We ran r2SCAN+U+rVV10 on NiS2O6 (R3) and found that its density of states effective mass for electrons is 19 m0, its CB effective density of states at 300 K is 2.1e+21 cm^-3, its energy difference from the first conduction band to the next with the same spin is 0.14 eV, its hole effective mass is 3.6 m0, its mdh* is 12 m0 and its effective density of states at the valence band edge at 300 K is 1e+21 cm^-3.
When TlCuAsO4 (C2/c) is calculated with r²SCAN, the total magnetic moment per atom is 0.00 μB/atom.
We ran HSE06+SOC on electron carriers in RhAsTe (P213) and found that its peak thermoelectric power factor per relaxation time at 300 K for a thermopower magnitude of 100 μV/K or more is 23 ×10¹⁰ W/(m K² s).
We ran MACE-MPA-0+D3(BJ) (machine-learned potential) on BaSc2HfO6 (P4/mmm) and found that its lowest zone-centre optic mode frequency (negative when imaginary) is -251.6 1/cm.
When Se2F (P1) is calculated with r2SCAN+rVV10 shifted to the HSE06 gap, the theoretical optical absorption onset relative to Eg is 0.03 eV, the direct absorption onset at α = 10 μm⁻¹ is 2.08 eV and the η_max of an ideal 0.5 μm thick solar cell (direct transitions only) is 24.7 %.
When Li on Ca's site in PbSb2O6-type CaSb2O6 (P-31m) is calculated with DD-RSH-CAM, the (0/-1) CTL above the VBM is 2.52 eV and the (0/-1) CTL below the CBM is 4.17 eV.
We ran r²SCAN on A15 V3As (Pm-3n) and found that its λ_dip (reflectance) is 740 nm and its reflectance at the dip is 60 %.
We ran r2SCAN+rVV10 on AuInSe2 (I-42m) and found that its shear modulus G is 8.8 GPa, its elastic modulus is 23.7 GPa, its Poisson's coefficient ν is 0.35, its ρ_calc is 7.04 g/cc, its modulus of hydrostatic compression is 25.7 GPa and its universal elastic anisotropy index is 13.
When SrCu2O2 (I41/amd) is calculated with HSE06, the V/N is 14.9 Å³/atom.
When Ba3YIr2O9 (P63/mmc) is calculated with r²SCAN (remark: without LO-TO splitting), the highest optical phonon frequency at Γ is 788 1/cm.
When CsTaAs2O8 (C2/m) is calculated with r²SCAN, the median energy of optical excitations is 9.543 eV.
We ran PET-MAD-S 1.6 (machine-learned potential) on Pd2B (Pnnm) ((100) plane strained biaxially by -3.6%, remaining dimensions unchanged) and found that its lowest zone-centre optic mode frequency (negative when imaginary) is 105.1 1/cm.
We ran r2SCAN+rVV10 on C4H6N4O (P21/c) and found that its V/N is 8.1 Å³/atom. Measurements on it find a volume of 8.48 Å³/atom (173 K, diffraction).
When MnV3Se6 (R3) is calculated with r²SCAN, the ρλ along the worst axis is 870 ×10⁻¹⁶ Ω m² and the spin polarisation of the current is 98 %.
We ran HSE06+D3 on CH3N3O2S (P-1) and found that its theoretical minimum direct band gap is 5.847 eV.
We ran r²SCAN on VCrCo2 (P4/mmm) and found that its shear modulus G is 106 GPa, its elastic modulus is 271 GPa, its Poisson's coefficient ν is 0.27, its ρ_calc is 7.76 g/cc, its modulus of hydrostatic compression is 200 GPa and its universal elastic anisotropy index is 0.83.
When TlHfS2Cl (P21/m) (-3% uniaxial deformation along [010]) is calculated with HISS, the theoretical minimum direct band gap is 2.513 eV.
When paraelectric SbSI is calculated with r2SCAN+rVV10, the C44 is 22.1 GPa, the C55 is 6.1 GPa and the C66 is 9.1 GPa.
We ran r²SCAN on the 193Ir Mössbauer spectrum of IrTaO4 (I41md) and found that its Ir IS vs. Ir metal is -2.15 mm/s.
When ZrRu5Al4 (P4/mmm) is calculated with r²SCAN, the shear modulus G is 97.8 GPa, the elastic modulus is 254 GPa, the Poisson's coefficient ν is 0.30, the ρ_calc is 8.29 g/cc, the modulus of hydrostatic compression is 210 GPa and the universal elastic anisotropy index is 0.03.
When BaAg2PbF8 (I-4) is calculated with r2SCAN shifted to the HSE06 gap, the refractive index perpendicular to the c axis at 589 nm is 1.96 and the refractive index at 589 nm for light polarized along c is 1.90.
When Sc2YGaN4 (R3m) (on the lattice of Sc2InGaN4) is calculated with r²SCAN, the average nearest-neighbour interatomic distance is 2.213 Å and the average Y-site bond length (6 nearest neighbors) is 2.328 Å.
When ZrNbAl4 (F-43m) (+1% equibiaxial strain in (001)) is calculated with PBEsol, the density of electronic states g(E) within roughly 0.2 eV on either side of the Fermi level is 0.391 states/eV per atom, the energy difference ΔE with respect to the unstrained lattice is 3.064 meV/atom and the direction-averaged in-plane stress σip (positive for tension) is 2.911 GPa.
When LiScP2O7 (P21) is calculated with r²SCAN, the average Li Bader charge is 0.92 e, the average Sc Bader charge is 2.21 e, the average P Bader charge is 3.89 e and the average O Bader charge is -1.56 e.
When O vacancy in ScTiSbO6 (P-31c) (in the growth that favours it most) is calculated with r2SCAN with HSE06 band edges (remark: further charges may be stable), the defect formation energy E^f for a mid-gap Fermi level is 1.24 eV.
When SmPO4 (P6422) (600 K) is calculated with r²SCAN, the median mean free path (MFP) of heat-conducting phonons is 12 nm, the median vg of heat-carrying phonons is 3.0 km s⁻¹ and the median τ of heat-carrying phonons is 3.5 ps.
We ran r2SCAN+rVV10 on a self-trapped electron polaron in Ag3NbS4 (P-43m) (remark: no self-trapped carrier was found) and found that its E_trap is 0.00 eV.
When AgCd (Pm-3m) is calculated with r²SCAN (remark: metallic, and in good metals electrons carry most of the heat), the bulk modulus divided by modulus of rigidity is 4.58, the longitudinal elastic wave velocity (vl) is 3.41 km s⁻¹, the vt is 1.40 km s⁻¹, the mean sound speed is 1.59 km s⁻¹, the Debye temperature is 178 K and the κL,min is 0.49 W m-1 K-1.
When K2Pb(CO3)2 (R-3m) is calculated with r2SCAN shifted to the HSE06 gap+SOC, the refractive index perpendicular to the c axis at 589 nm is 1.83 and the refractive index at 589 nm for light polarized along c is 1.66.
We ran r²SCAN on SrMg2Al2N4 (Cm) and found that its electric field gradient Vzz at Sr is -1.32 ×10²¹ V/m², its asymmetry parameter of the electric field gradient at Sr is 0.36, its absolute value of eQV_zz/h at the strontium nucleus is 9.74 MHz and its frequency of the uppermost Sr NQR line is 1.61 MHz.
When C20H17F5N2O2 (P1) is calculated with r2SCAN+rVV10, the B0 is 11 GPa.
When Ca2YGa6 (P6/mmm) is calculated with r²SCAN, the ρλ along the worst axis is 26.6 ×10⁻¹⁶ Ω m².